NdPdBi in F-43m, No. 216 by r2SCAN+SOC (remark: The undoped crystal's own electrons and holes change the coefficient by 10 μV/K or more up to 10¹⁹ per cm³ at 300 K, up to 10¹⁹ at 600 K and up to 10²⁰ at 900 K, and the second set's often at heavier doping and lower temperature too. Those values, of which some even have their sign reversed, hang on the gap, and on giving electrons and holes the same relaxation time. In the DFT code and without spin-orbit coupling, HSE06 gives these bands a gap of 0.35 eV) → intrinsic carrier concentration ni at T = 300 K 2.4e+18 cm⁻³, intrinsic carrier concentration ni at T = 600 K 1.9e+19 cm⁻³, intrinsic carrier concentration ni at T = 900 K 4.9e+19 cm⁻³
K2TcBr6 in Fm-3m, No. 225 by r2SCAN+rVV10 → ρ 4.01 g/cm^3, signed distance to the hull of all other phases (positive above) 6 meV per atom, cohesive energy 3.20 eV/atom
Ca3RhSi3 in Cmcm by r2SCAN meta-GGA → stiffness coefficient c11 145 GPa, stiffness coefficient c12 43.1 GPa, stiffness coefficient c13 51.1 GPa, stiffness coefficient c22 127 GPa, stiffness coefficient c23 38.3 GPa, stiffness coefficient c33 130 GPa
YHfCu4Al2 in P-6m2, No. 187 by MACE-MPA-0 (machine-learned potential) → volume per atom 16 Å³ per atom
Ba2IrRhSb2F2 in P-4m2, No. 115 by PET-MAD-S 1.6 (machine-learned potential) → arithmetic mean of the Voigt and Reuss shear moduli 23.58 GPa, Hill Young's modulus EH 62.06 GPa, elastic stiffness coefficient c11 106.8 GPa, elastic stiffness coefficient c12 35.99 GPa, elastic stiffness coefficient c13 49.75 GPa, elastic stiffness coefficient c33 53.20 GPa
V8Ga3 in C2/m, No. 12 by r2SCAN meta-GGA → density of states at the Fermi level 0.70 per eV per atom
FeAl4 in Pmmn, No. 59, nonmagnetic calculation by r2SCAN meta-GGA → formation energy per atom -0.1 eV/atom
La3YO6 in Ia-3, at 300 K by r2SCAN meta-GGA → heat-carrier mean free path (median) 87 nm, median group velocity vg of the heat carriers 2.6 km/s, median relaxation time τ of the heat carriers 25 ps
HfZrCoSi2 in I-4m2, No. 119 by r2SCAN meta-GGA → volume per atom 17 Å³ per atom
orthorhombic zirconium(IV) nitride, substitutional vanadium on the Zr site, 4c site at fractional coordinates (0.07, 0.25, 0.12), chemical potentials from the compound's predicted decomposition products by r2SCAN with HSE06 band edges → formation energy E_f of the defect with charge 0 for a Fermi level at the top of the valence band 1.40 eV, formation energy E_f of the defect with charge -1 for a Fermi level at the top of the valence band 3.06 eV
sillenite-type bismuth silicon oxide by r2SCAN meta-GGA → highest linear electro-optical (Pockels) coefficient 3.89 pm/V, maximum n³r 52.2 pm/V, highest n³r normalized by the relative permittivity in the field direction 1.25 pm/V, n 2.376; vs expt.: refractive index 2.53 (at 633 nm)
C11H10N2O3S in P-1, No. 2 by r2SCAN+rVV10 shifted to the HSE06 gap → long-wavelength index of refraction 2.01, high-frequency dielectric constant 4.04, index of refraction n for 589 nm light 2.49, static electronic birefringence 0.719, refractive-index anisotropy at 589 nm 1.296, photon energy at which the direct absorption coefficient reaches 1 μm⁻¹ 2.08 eV
Li2Sr2UTe5 in C2/m, No. 12 by r2SCAN+rVV10 → absolute value of the nuclear quadrupole coupling constant of strontium 20.2 MHz, highest ν_NQR(Sr) 3.32 MHz
CaNi(SO4)2 in C2/m, No. 12 by r2SCAN+U → ratio of bulk modulus to shear modulus 1.66, compressional wave velocity 6.15 km/s, vt 3.56 km/s, mean sound speed 3.95 km/s, T_Debye 512 K, lower limit of lattice thermal conductivity 1.4 W m⁻¹ K⁻¹
Ag5S2F in Cm, No. 8 by r2SCAN meta-GGA (remark: metallic, and in good metals electrons carry most of the heat) → ratio of bulk modulus to shear modulus 4.75, compressional wave velocity 3.41 km/s, vt 1.38 km/s, mean sound speed 1.56 km/s, T_Debye 178 K, lower limit of lattice thermal conductivity 0.50 W m⁻¹ K⁻¹
Y6Ge3SeS2 in C2/m, No. 12, neutral vacancy on the Ge sublattice (V_Ge), 4i, frac. coords. 0.33 0 0.67, μ_Ge at the Ge-rich limit by r2SCAN meta-GGA → unrelaxed defect formation energy 2.23 eV
Sc2MgFeC in P4/mmm, No. 123 by r2SCAN meta-GGA → partial DOS of Sc 3d states at EF per eV and Sc atom 0.45, partial DOS of Fe 3d states at EF per eV and Fe atom 0.35, partial DOS of C 2p states at EF per eV and C atom 0.051
CdTe (cadmium telluride), substitutional I on the Te site adjacent to a vacancy on the Cd sublattice (I_Te–V_Cd) by HSE06 hybrid DFT → E_bind for (I_Te-V_Cd)^+ formed from I_Te^+ + V_Cd^0 (positive if bound) 0.49 eV, E_bind for (I_Te-V_Cd)^- formed from I_Te^+ + V_Cd^2- (positive if bound) 0.95 eV
amorphous Zr2Al2O7, Ti on Zr's site by HSE06 hybrid DFT (remark: this method failed its lab check; a learned potential made the glass; the carrier often lies away from the defect) → σ[ε(+1/0)] over sites, level referenced to the VBM 0.16 eV, σ[ε(-1/-2)] over sites, level referenced to the VBM 0.20 eV
Pr2O2S (praseodymium oxysulfide) in P-3m1, No. 164, valence-band holes by r2SCAN+SOC → thermoelectric power (TEP) at 600 K with doping of 1e+18 per cubic centimetre 683 μV/K, thermoelectric power (TEP) at 600 K with doping of 1e+19 per cubic centimetre 485 μV/K, thermoelectric power (TEP) at 600 K with doping of 1e+20 per cubic centimetre 293 μV/K, thermoelectric power (TEP) at 600 K with doping of 1e+21 per cubic centimetre 125 μV/K
LaWSbO6 in Pca21, No. 29 by r2SCAN meta-GGA → formation energy per atom -2.5 eV/atom
Rb6PbF12 in R-3, No. 148 by r2SCAN meta-GGA → rubidium 4p occupation number per atom 6.0, band center ε_4p − EF of occupied Rb states -7.96 eV, lead 6s occupation number per atom 0.8, band center ε_6s − EF of occupied Pb states -7.51 eV, lead 6p occupation number per atom 0.7, band center ε_6p − EF of occupied Pb states -4.36 eV
C16H38I2N4O2 in P-1, No. 2 by r2SCAN+rVV10 → computed Eg (direct) 3.97 eV, computed SOC-corrected band gap 3.76 eV
TaOBr2Cl in C2/m, No. 12 by r2SCAN+rVV10 → vibrational free energy F_vib at T = 50 K 36 meV per atom, vibrational free energy F_vib at T = 100 K 31 meV per atom, vibrational free energy F_vib at T = 200 K 9 meV per atom, vibrational free energy F_vib at T = 298 K -22 meV per atom, vibrational free energy F_vib at T = 600 K -161 meV per atom, vibrational free energy F_vib at T = 1000 K -403 meV per atom
Cu2Al4AsPSe4 in C222, No. 21 by r2SCAN meta-GGA → volume per atom 22 Å³ per atom
hematophanite (Pb4Fe3O8Cl) by r2SCAN+U → magnetization M 0.0 μ_B/atom
BaSr2Ca9 in P4/mmm by r2SCAN meta-GGA → intraband plasma frequency 2.64 eV, Fermi-surface rms average of vF 3.57 ×10⁵ m/s, resistivity–mean free path product (ρλ) 27.2 ×10⁻¹⁶ Ω m², smallest principal plasma frequency 2.26 eV, maximum plasma frequency 2.81 eV, product of bulk resistivity and mean free path (ρ0λ) along the optimal axis 24.6 ×10⁻¹⁶ Ω m²
Y4Se7S in P1 by r2SCAN meta-GGA (remark: without LO-TO splitting) → highest phonon wavenumber at q = 0 (without LO–TO splitting) 242 cm^-1
Ba3In2P4 in C2/c, No. 15, In antisite on the P site (In_P), Wyckoff position 8f (0.12, 0.33, 0.03), at the chemical potential limit most favorable to the defect by r2SCAN+rVV10 with HSE06 band edges (remark: further charges may be stable) → E_form (EF at midgap) 2.00 eV
VO2F in P21/c by HSE06, on the structure from r2SCAN → high-frequency dielectric constant (HSE06) 3.68
NiFeS4 in P21/c, No. 14 by r2SCAN meta-GGA → ρ 4.74 g/cm^3, signed distance to the hull of all other phases (positive above) 14 meV per atom, cohesive energy 3.98 eV/atom
Sm2US5 in Pnma, No. 62 by r2SCAN meta-GGA → VBM offset between the two spin channels 1.12 eV, energy of the other spin channel's band edge above the conduction band minimum 0.36 eV